First-principles data

crystal & space group & system & theory & remark & result & experimental value \\
\hline
Na₂SnTeO₆ & P3̄1c, No. 163 & - & r2SCAN & without LO-TO splitting & highest-frequency Γ mode without LO–TO splitting 676 1/cm & - \\
AgSnTeSe₄ & Imma, No. 74 & - & r²SCAN+rVV10 & - & occupied Te 5s band centre relative to E_F -12.00 eV; Te 5p orbital occupancy per atom 3.3; Se 4p orbital occupancy per atom 4.5; occupied Se 4p band centre relative to E_F -3.42 eV & - \\
ZrNb2Ga2 & P4/mbm & - & r2SCAN & - & average Bader volume per Zr atom 16.0 Å^3; average Bader volume per Nb atom 17.9 Å^3; average Bader volume per Ga atom 18.1 Å^3 & - \\
BaZn(CN₂)₂ & Pbca, No. 61 & - & r²SCAN shifted to the HSE06 gap & - & n_∞ 1.87; high-frequency dielectric constant ε_∞ 3.51; RI at 589 nm 1.91; birefringence Δn at long wavelengths 0.169; Δn at 589 nm 0.184; constringence 34 & - \\
MgGeN₂ & R3m, No. 160 & uniaxial strain ∥ [0001]: +1% & PBEsol & - & lowest optical phonon frequency at Γ (imaginary shown as negative) 150.6 1/cm; direction-averaged lattice contribution to the thermal conductivity at 300 K 46.88 W/(m·K); lattice thermal conductivity κ_⊥ (normal to c) at 300 K 54.00 W/(m·K); lattice thermal conductivity κ_L along c at 300 K 32.64 W/(m·K); mean κ_lat of the monoisotopic crystal at T = 300 K 52.74 W/(m·K) & - \\
AuCrO₂ & R3̄m, No. 166 & - & HSE06 & not the ground state & maximum spin magnetic moment on a single atom 2.645 μB & - \\
Ho₄O₄(BO₃)Cl & P2₁/c, No. 14 & - & r2SCAN & - & modulus of rigidity (G) 52.9 GPa; Young's modulus 139 GPa; Poisson's ratio ν 0.31; mass per unit volume 7.61 g/cc; bulk modulus under hydrostatic loading 120 GPa; universal anisotropy 1.3 & - \\
CeFeSiN & P4/nmm, No. 129 & - & r2SCAN & - & magnetic moment per atom 0.72 Bohr magnetons per atom & - \\
Ag₂HPO₄ & P3₁12, No. 151 & - & r2SCAN & has imaginary modes & phonon ω_min (imaginary modes negative) -646 1/cm; highest lattice vibrational frequency 1377 1/cm; ω_LO,max at Γ 1377 1/cm & - \\
Ba₀.₉₃₈Ru₀.₀₆₂O & Fm3̄m, No. 225 & random alloy & r2SCAN & - & average barium–oxygen nearest-neighbour (NN) separation 2.77 angstrom; average ruthenium–oxygen nearest-neighbour (NN) separation 2.57 angstrom & - \\
Zn₄Sn₃SiP₈ & C2, No. 5 & - & HSE06 & - & computed E_g (direct) 2.081 eV & - \\
CsCl-type RhIn & Pm-3m & +1% biaxial strain in the (110) plane & r²SCAN+rVV10 & - & volume per atom 16.5 Å³/atom & unstrained RhIn (Pm-3m): volume = 16.32 Å³/atom (diffraction) \\
Y₅RhIn₂ & Pbam, No. 55 & - & r2SCAN & - & plasma frequency 1.98 eV; r.m.s. Fermi speed 2.47 ×10⁵ m/s; ρ_0λ product 33.6 ×10⁻¹⁶ Ω m²; lowest free-carrier plasma energy 1.87 eV; largest intraband plasma frequency 2.10 eV; resistivity–mean free path product along the best axis 30.7 ×10⁻¹⁶ Ω m² & - \\
PbSnCl₆ & R3̄, No. 148 & - & r²SCAN+rVV10 shifted to the HSE06 gap & - & n_⊥c (λ = 589 nm) 2.06; index of refraction along c at a wavelength of 589 nm 2.03 & - \\
Hf(H2PO4)(PO4)·2H2O & P21 & - & r²SCAN+rVV10 & - & E_coh (SOC) 4.98 eV atom⁻¹ & - \\
WPt2S2Se4 & P3m1 & - & rVV10 & - & lowest optical phonon frequency at Γ (imaginary shown as negative) 22.62 1/cm & - \\
amorphous Ta2O5 & - & interstitial Au, mean over sites & HSE06 & this method missed its lab check; a learned potential made the glass & vertical charge transition level above the VBM, charge +3 to +2 3.45 eV; vertical charge transition level below the CBM, charge +3 to +2 1.43 eV; vertical charge transition level above the VBM, charge +2 to +1 3.03 eV; vertical charge transition level below the CBM, charge +2 to +1 1.86 eV; vertical charge transition level above the VBM, charge +1 to +2 0.17 eV; vertical charge transition level below the CBM, charge +1 to +2 4.72 eV & - \\
HfOS & P4/nmm, No. 129 & - & r2SCAN & - & bulk modulus B 187 GPa & - \\
PdCrTe4 & C2/m & - & r²SCAN+rVV10 & - & exfoliation energy 28.1 meV/Å²; E_exf 129 meV atom⁻¹; exfoliation energy without layer relaxation 37.6 meV/Å²; E_exf (lower-energy stacking) 28.9 meV/Å²; monolayer DOS at E_F 0.25 per eV per atom & - \\
SbF₃ & Imm2, No. 44 & - & r²SCAN+rVV10 & - & ΔE_hull 7 meV atom⁻¹; atomisation energy per atom 3.87 eV atom⁻¹; mass per unit volume 4.84 g/cc; spin-orbit-corrected formation energy per atom -2.491 eV atom⁻¹ & SbF3 (Ama2): cohesive energy = 352 kcal/mol (298 K); SbF3 (orthorhombic, Ama2): density = 4.379 g/cm³ (294 K), formation enthalpy = -915.5 kJ/mol (298 K) \\
Fe2AlSe2 & I4/mmm & - & PET-OMat-S (machine-learned potential) & without LO-TO splitting & highest-frequency Γ mode without LO–TO splitting 261 1/cm & - \\
MoNiIr & P2₁/m, No. 11 & - & r2SCAN & - & average Bader volume per Mo atom 12.7 Å^3; average Bader volume per Ni atom 10.8 Å^3; average Bader volume per Ir atom 16.6 Å^3 & - \\
gamma′-Ni₃Al & Pm3̄m, No. 221 & under biaxial strain of +3.6% in the (110) plane & r²SCAN+rVV10 & - & density of electronic states g(E) within roughly 0.2 eV on either side of the Fermi level 0.621 states/eV per atom; mean carrier speed at the Fermi energy 2.933 10⁵ m/s; spin polarization near E_F -63.02 %; maximum spin magnetic moment on a single atom 0.348 μB & unstrained Ni3Al (cubic Cu3Au type (L1_2), Pm-3m): ordered moment = 0.075 μB (for Ni, magnetisation) \\
melt-quenched amorphous Si₃₅.₁O₅₄.₅N₁₀.₄ & - & - & r²SCAN+rVV10 & a learned potential made the glass; the cells have voids & mean Z*_N -1.96 e; mean Z*_O -1.68 e; mean Z*_Si 3.20 e & - \\